{"formula": "Cs2RbPuCl6", "sg": "P21/c, monoclinic", "xc": "r2SCAN+rVV10 shifted to the HSE06 gap", "lowest photon energy with direct absorption coefficient α_dir ≥ 1 μm⁻¹ [eV]": 6.04, "calculated onset–gap separation (E_onset − E_gap) [eV]": 2.29, "lowest photon energy with direct absorption coefficient α_dir ≥ 10 μm⁻¹ [eV]": 6.31, "direct optical absorption coefficient α at λ = 589 nm [per μm]": 0.00, "ideal solar cell efficiency for a 0.5 μm thick absorber with direct absorption only [%]": 0.0}
{"formula": "Y6CP2Se3", "sg": "C2/m", "xc": "r²SCAN", "calculated bandgap [eV]": 0.00}
{"formula": "VO2(M2)", "xc": "r2SCAN+U", "bulk-to-shear modulus ratio": 2.16, "longitudinal speed of sound [km/s]": 8.70, "shear-wave speed cs [km/s]": 4.66, "Debye sound velocity vD [km/s]": 5.20, "Debye temperature (ΘD) [K]": 722, "κph,min [W m-1 K-1]": 2.2, "measured": "VO2 (phase not stated): Debye temperature = 750 K (150 to 300 K, calorimetric, heat capacity)"}
{"formula": "Zr3AlC2 MAX phase", "xc": "r2SCAN + SOC", "remark": "The undoped crystal's own electrons and holes change the coefficient by 10 μV/K or more up to 10²¹ per cm³ at 300 K, up to 10²¹ at 600 K and up to 10²¹ at 900 K, and the second set's often at heavier doping and lower temperature too. Those values hang on the overlap, and on giving electrons and holes the same relaxation time. r2SCAN can close a real gap. HSE06 gives these bands no gap", "Seebeck coefficient α at 300 K without doping [μV K⁻¹]": 7, "Seebeck coefficient α at 600 K without doping [μV K⁻¹]": 13, "Seebeck coefficient α at 900 K without doping [μV K⁻¹]": 14}
{"formula": "Ti6PdIn", "sg": "Pm-3, cubic", "case": "Co_{Pd} defect, substitution level 1/4", "xc": "GGA-PBEsol", "substitutional energy [eV]": 1.04}
{"formula": "In4Sb3As", "sg": "P-43m, cubic", "case": "dilute Cu solute", "xc": "r2SCAN+rVV10", "remark": "it replaces In", "dissolution energy at saturation [eV]": 1.12, "misfit volume ΔV [Å³ per solute atom]": -24.3}
{"formula": "CoAl2TiO6", "sg": "R-3m, rhombohedral", "xc": "r2SCAN+U", "enthalpy of formation [eV atom⁻¹]": -2.77}
{"formula": "Bi2InCrO6", "sg": "P21/c, monoclinic", "case": "(001) surface, BiO-terminated, with O beneath", "xc": "r2SCAN+U", "E_surf [J/m²]": 1.09}
{"formula": "SrCuCrSe3", "sg": "P21/m", "xc": "r²SCAN", "enthalpy of formation [eV atom⁻¹]": -1.17}
{"formula": "Cd2OS", "sg": "Cm, monoclinic", "xc": "r2SCAN + SOC", "remark": "The undoped crystal's own electrons and holes change the coefficient by 10 μV/K or more up to 10¹⁸ per cm³ at 600 K and up to 10¹⁹ at 900 K, and the second set's often at heavier doping and lower temperature too. Those values, of which some even have their sign reversed, hang on the gap, and on giving electrons and holes the same relaxation time. r2SCAN usually makes a gap too narrow. HSE06 gives these bands a gap of 1.19 eV", "Seebeck coefficient α at 300 K without doping [μV K⁻¹]": -667, "Seebeck coefficient α at 600 K without doping [μV K⁻¹]": -338, "Seebeck coefficient α at 900 K without doping [μV K⁻¹]": -232}
{"formula": "BaZn2Ga2", "sg": "I4/mmm, tetragonal", "xc": "r²SCAN", "400–700 nm absorption cross section per volume of a sphere in water in the small-particle limit [μm²/μm³]": 18, "700–1350 nm absorption cross section per volume of a sphere in water in the small-particle limit [μm²/μm³]": 4.6}
{"formula": "t-HfO2", "case": "under biaxial strain of -1.5% in the (110) plane", "xc": "r²SCAN", "mean atomic volume [A^3/atom]": 10.7, "measured": "unstrained HfO2 (P21/c): volume = 11.53 Å³/atom (diffraction)"}
{"formula": "LaCoC2", "sg": "Amm2, orthorhombic", "xc": "GGA-PBEsol", "remark": "doubtful", "ρ(300 K) [μΩ-cm]": 73.9}
{"formula": "Fe2P-type Pt2Ge", "xc": "GGA-PBEsol", "mean atomic volume [A^3/atom]": 15.2}
{"formula": "Ce2ReC2", "sg": "Pnma, orthorhombic", "xc": "r²SCAN", "shortest Re–C distance [angstrom]": 1.95, "shortest Ce–C distance [angstrom]": 2.58}
{"formula": "SnTe2", "sg": "R-3m, rhombohedral", "xc": "HSE06+D3(BJ)", "mean atomic volume [A^3/atom]": 29.4}
{"formula": "Y3ONS2", "sg": "C2/m, monoclinic", "case": "S_{O} defect", "xc": "r2SCAN with HSE06 band edges", "emission linewidth at 300 K for electron capture by the +1 charge state [eV]": 0.40}
{"formula": "PdPu2N2", "sg": "I4/mmm, tetragonal", "xc": "r²SCAN", "shortest Pd–N distance [angstrom]": 2.10, "shortest Pu–N distance [angstrom]": 2.31}
{"formula": "Ti3InCN", "sg": "P-3m1, trigonal", "xc": "r²SCAN", "2p-projected electron count per C site in the occupied bands": 3.4, "barycentre of the filled part of the C 2p band referenced to the Fermi energy [eV]": -3.45, "2p-projected electron count per N site in the occupied bands": 4.2, "barycentre of the filled part of the N 2p band referenced to the Fermi energy [eV]": -5.69}
{"formula": "Ca2InBi3", "sg": "C2/c, monoclinic", "xc": "r2SCAN+rVV10", "reflection dip wavelength λ_dip [nm]": 400, "R at the reflectance dip [%]": 50}
{"formula": "AgPdF6", "sg": "P-1, triclinic", "xc": "r²SCAN", "K0 [GPa]": 36}
{"formula": "tetragonal GeO2 (110)/SiB3 (010) junction", "xc": "r2SCAN+rVV10", "work of separation [J/m²]": 1.67, "d_min (film–substrate) [angstrom]": 1.70, "interfacial dipole shift [eV]": 0.209}
{"formula": "Ti2Ir3Al", "sg": "P4/mmm, tetragonal", "xc": "r²SCAN", "mean atomic volume [A^3/atom]": 14.4}
{"formula": "AgCr4SnSe8", "sg": "F-43m, cubic", "xc": "r²SCAN", "remark": "metallic, and in good metals electrons carry most of the heat", "bulk-to-shear modulus ratio": 3.17, "longitudinal speed of sound [km/s]": 4.14, "shear-wave speed cs [km/s]": 1.95, "Debye sound velocity vD [km/s]": 2.20, "Debye temperature (ΘD) [K]": 231, "κph,min [W m-1 K-1]": 0.56}